First-principles data

We ran r2SCAN+U fit to orders, Monte Carlo on KFeO2 in I-42d and found that its T_N (fit to magnetic configurations) is 767 K. In the lab, KFeO2 (Pbca) shows a Néel temperature of 1000 K (roughly, by neutron diffraction, on a powder). When tetragonal FeCrI2F2 in I4_122 (transition: Néel) is calculated with r2SCAN+U fit to orders, Monte Carlo, the T_N (fit to magnetic configurations) is 50 K. When monoclinic Fe2VO5 in C2/c (transition: Néel) is calculated with r2SCAN+U fit to orders, Monte Carlo, the T_N (fit to magnetic configurations) is 264 K. We ran r2SCAN+U fit to orders, Monte Carlo on tetragonal RbFeO2 in P4_12_12 (transition: Néel) and found that its T_N (fit to magnetic configurations) is 820 K. When RbCoO2 in I-42d is calculated with r2SCAN+U+rVV10 fit to orders, Monte Carlo, the T_N (fit to magnetic configurations) is 642 K. When monoclinic Li2FeO3 in C2 (transition: Néel) is calculated with r2SCAN+U fit to orders, Monte Carlo, the T_N (fit to magnetic configurations) is 40 K. We ran r2SCAN+U fit to orders, Monte Carlo on orthorhombic Ni3O4 in Cmmm (transition: Néel) and found that its T_N (fit to magnetic configurations) is 293 K. We ran r2SCAN fit to orders, Monte Carlo on monoclinic Na2RuTaO6 in P2_1/c (transition: Néel) and found that its T_N (fit to magnetic configurations) is 135 K. We ran r2SCAN+U fit to orders, Monte Carlo on monoclinic CoF3 in C2/c (transition: Néel) and found that its T_N (fit to magnetic configurations) is 370 K. When CoF3 (perovskite) is measured, the Néel temperature is 460 K. When orthorhombic BaMn2O3 in Immm is calculated with r2SCAN+U fit to orders, Monte Carlo, the T_N (fit to magnetic configurations) is 132 K. Experiment gives BaMn2O3 (Immm) a Néel temperature of 184 K (from the heat capacity, on a single crystal). We ran r2SCAN+rVV10 fit to orders, Monte Carlo on K4TiMn2As4 in I-42m (transition: Néel) and found that its T_N (fit to magnetic configurations) is 131 K. When trigonal CsCo2Cl5 in P31m is calculated with r2SCAN+U+rVV10 fit to orders, Monte Carlo, the T_N (fit to magnetic configurations) is 24 K.